Values from experiment

Researchers measured CuNdO2 (delafossite, R-3m, hexagonal axes, Z = 3) and found that its cell volume V is 203.9 Å³. When NH6SiC2OF3 (P21/c, 56 atoms per cell, 133 K, diffraction) is measured, the cell volume V is 589.2 Å³.